| formula | space group | system | functional | remark | result | measured |
|---|---|---|---|---|---|---|
| Ga3AlN4 | P-43m, cubic | - | HSE | - | calculated smallest direct band-gap energy E_g,dir 3.63 eV; calculated band-gap energy (incl. SOC) 3.62 eV | Ga3AlN4 (alloy, P63mc): band gap 3.95 eV (film, 106 nm, 300 K, spectroscopic ellipsometry) |
| GeSiO4 | I-4, tetragonal | - | r²SCAN | - | largest ω_LO among the polar modes 1116 cm⁻¹ | - |
| HfZrTi2S8 | P3m1 | -1% uniaxial strain along [11-20] | MGGAC | - | calculated band gap 0.71 eV | - |
| YAu3P2 | C2/m, monoclinic | - | r2SCAN+rVV10 | - | total magnetic moment per atom 0.00 Bohr magnetons per atom | - |
| In2Sn2O5 | P2_1/c, monoclinic | - | r2SCAN+rVV10 | - | formation energy -1.66 eV atom⁻¹ | - |
| Ag2GeTeS2 | Imm2, orthorhombic | vacant S site, at the allowed chemical potentials that minimize its formation energy | r2SCAN+rVV10 with HSE06 band edges | further charges may be stable | defect formation enthalpy with the Fermi energy at midgap 1.01 eV | - |
| Ru2Co5 | R-3m, rhombohedral | - | r2SCAN+rVV10 | - | density of states within about 0.2 eV of the Fermi energy 0.933 states/eV per atom; spin polarization near the Fermi level -43.61 %; highest spin moment of any atom 1.984 Bohr magnetons | - |
| RhPdGe | Pnma, orthorhombic | - | r²SCAN | - | number of electrons in occupied 4p states per Ge atom 2.6; centre of gravity of the occupied Ge 4p states with respect to the Fermi energy -4.31 eV | - |
| RuIr3Ni4Ge4 | P3m1, trigonal | - | PET-OMat-S (machine-learned potential) | - | volume per atom 13.6 Å^3/atom | - |
| Ca2Bi10O17 | Cm | - | r2SCAN+rVV10 | - | ΔE_hull 106 meV atom⁻¹; cohesive energy E_c 4.22 eV atom⁻¹; D_calc 7.96 g/cm^3; E_form (SOC) -1.379 eV atom⁻¹ | - |
| PbSn2GeBr8 | P2/m, monoclinic | - | r2SCAN+rVV10 shifted to the HSE06 gap | - | n_b(589 nm) 2.52; refractive index at 589 nm at 6° to the c axis 2.68; principal refractive index at 589 nm (axis close to the bc-plane normal) 2.70 | - |
| Sc2Te3 | C2/c, monoclinic | - | r2SCAN+rVV10 | - | elastic modulus c11 71.5 GPa; elastic modulus c12 21.2 GPa; elastic modulus c13 25.7 GPa; elastic modulus c22 88.1 GPa; elastic modulus c23 31.5 GPa; elastic modulus c33 84.8 GPa | - |